Computed values

[HSE06@PBE] Mg3Sb2 (P-3m1), at 1 GPa: calculated minimum direct band gap = 1.753 eV
[HSE06@PBE] Ge2SSe (Pmn2_1): calculated minimum direct band gap = 1.692 eV; vs expt.: Ge2SSe (alloy, Pnma): smallest direct gap 1.38 eV (polarised absorption and photoreflectance)
[HSE06] ε-FeSi (P213) (remark: doubtful: the step to a band edge, which was taken from another method's bands, may not hold here): calculated minimum direct band gap = 1.419 eV; vs expt.: smallest direct gap 0.07 eV (cubic FeSi (B20), single crystal, 7 K, spectroscopic ellipsometry)
[GW (G0W0@PBE)] BrI2Na3 (P-3m1), +3% isotropic strain within the (0001) plane: calculated minimum direct band gap = 5.358 eV
[PBEsol] AlGaN2 (R-3m): calculated minimum direct band gap = 2.790 eV
[r2SCAN] vacancy-ordered double perovskite Br6PdRb2 (Fm-3m): calculated minimum direct band gap = 0.717 eV
[LDA] BeS2SeZn2 (P3m1), (0001) biaxial strain, ε_∥ = +3%, ε_⊥ = 0: calculated minimum direct band gap = 1.684 eV
[HSE06@PBE] BaS(11-20) surface (P6_3/mmc), d_slab = 10.9 Å: calculated minimum direct band gap = 2.790 eV; vs expt.: bulk BaS (NaCl structure, Fm-3m): smallest direct gap 3.94 eV (2 K, at X)
[PBE] Cd2SSe2Zn(100) surface (I-4m2), d_slab = 10.5 Å: calculated minimum direct band gap = 1.365 eV
[PBEsol] BaI3K (P4/mbm): calculated minimum direct band gap = 3.265 eV
[HSE06] theta-Al2O3(100) surface, d_slab = 5.8 Å: calculated minimum direct band gap = 6.004 eV; vs expt.: bulk Al2O3 (α, R-3c): band gap 8.8 eV (direct)
[HSE06@PBE] W4S3Se5 (P3m1), +2% biaxial strain in the (0001) plane, other dimensions held: calculated minimum direct band gap = 1.136 eV